Calculated properties

formula, symmetry, method, cell volume per atom [Å3/atom], measured
NaCl-type HfC, -, DFT (PBEsol), 12, -
beta-HGaO2, Pmn21, PET-OMAD-S (machine-learned potential), 8, "HGaO2 (Pnma): volume = 8.22 Å³/atom (293 K, diffraction)"
intermetallic YRu, "Pm-3m, no. 221", r2SCAN+rVV10, 19, -
BaPdH2 (barium palladium hydride), "P4/mmm, no. 123", r2SCAN meta-GGA, 15, -